orthorhombic Ca2Co3Rh2B4 (space group Fmmm)
functional: r²SCAN
hull distance: 51 meV per atom
cohesive energy E_c: 5.33 eV per atom
DOS(E_F): 0.40 per eV per atom
unenhanced Sommerfeld coefficient γ: 10.2 mJ/(mol K²)
calculated density: 6.37 g/cc

trigonal Pt2Al3 (space group P-3m1)
functional: r²SCAN
hull distance: 0.0 meV per atom
cohesive energy E_c: 5.51 eV per atom
DOS(E_F): 0.17 per eV per atom
unenhanced Sommerfeld coefficient γ: 1.95 mJ/(mol K²)
calculated density: 9.82 g/cc
formation energy with SOC: -1.064 eV per atom
expt.: formation enthalpy -475 kJ/mol (quoted from the de Boer and Pretorius compilations); Pt2Al3 (phase not stated): density 9.862 g/cm³ (phase stable below 1794 K, X-ray)

YPd2Sn2 (space group P4/nmm)
functional: r²SCAN
hull distance: 60 meV per atom
cohesive energy E_c: 4.50 eV per atom
DOS(E_F): 0.49 per eV per atom
unenhanced Sommerfeld coefficient γ: 5.80 mJ/(mol K²)
calculated density: 8.30 g/cc
formation energy with SOC: -0.731 eV per atom

orthorhombic Co5NiGa6 (space group Cmmm)
functional: r²SCAN
hull distance: 9 meV per atom
cohesive energy E_c: 4.00 eV per atom
DOS(E_F): 0.24 per eV per atom
unenhanced Sommerfeld coefficient γ: 6.8 mJ/(mol K²)
calculated density: 9.08 g/cc

hexagonal Zr2Co12B7 (space group P-6)
functional: r²SCAN
hull distance: 89 meV per atom
cohesive energy E_c: 5.60 eV per atom
DOS(E_F): 0.43 per eV per atom
unenhanced Sommerfeld coefficient γ: 21.4 mJ/(mol K²)
calculated density: 8.09 g/cc

K4ThPu3Se8 (space group R-3m)
functional: r2SCAN+rVV10
hull distance: 0.0 meV per atom
cohesive energy E_c: 4.53 eV per atom
DOS(E_F): 0.59 per eV per atom
unenhanced Sommerfeld coefficient γ: 22.2 mJ/(mol K²)
calculated density: 5.98 g/cc
formation energy with SOC: -1.830 eV per atom

Ag8In2Ga (space group C2/m)
functional: r²SCAN
hull distance: 29 meV per atom
cohesive energy E_c: 2.80 eV per atom
DOS(E_F): 0.28 per eV per atom
unenhanced Sommerfeld coefficient γ: 7.4 mJ/(mol K²)
calculated density: 9.73 g/cc

tetragonal Pt5GaP (space group P4/mmm)
functional: r²SCAN
hull distance: 0.0 meV per atom
cohesive energy E_c: 5.44 eV per atom
DOS(E_F): 0.14 per eV per atom
unenhanced Sommerfeld coefficient γ: 2.31 mJ/(mol K²)
calculated density: 16.94 g/cc
formation energy with SOC: -0.454 eV per atom

YPd6O8 (space group Fm-3m)
functional: r²SCAN
hull distance: 12 meV per atom
cohesive energy E_c: 4.57 eV per atom
DOS(E_F): 0.63 per eV per atom
unenhanced Sommerfeld coefficient γ: 22.4 mJ/(mol K²)
calculated density: 6.44 g/cc

tetragonal TaRuAu (space group I4mm)
functional: r²SCAN
hull distance: 68 meV per atom
cohesive energy E_c: 6.11 eV per atom
DOS(E_F): 0.09 per eV per atom
unenhanced Sommerfeld coefficient γ: 0.63 mJ/(mol K²)
calculated density: 16.24 g/cc
formation energy with SOC: -0.240 eV per atom

cubic Ta6AlSb (space group Pm-3)
functional: r²SCAN
hull distance: 47 meV per atom
cohesive energy E_c: 6.89 eV per atom
DOS(E_F): 1.33 per eV per atom
unenhanced Sommerfeld coefficient γ: 25.12 mJ/(mol K²)
calculated density: 14.31 g/cc
formation energy with SOC: -0.166 eV per atom

tetragonal YZrGe (space group I4/mmm)
functional: r²SCAN
hull distance: 27 meV per atom
cohesive energy E_c: 5.35 eV per atom
DOS(E_F): 0.87 per eV per atom
unenhanced Sommerfeld coefficient γ: 6.15 mJ/(mol K²)
calculated density: 6.09 g/cc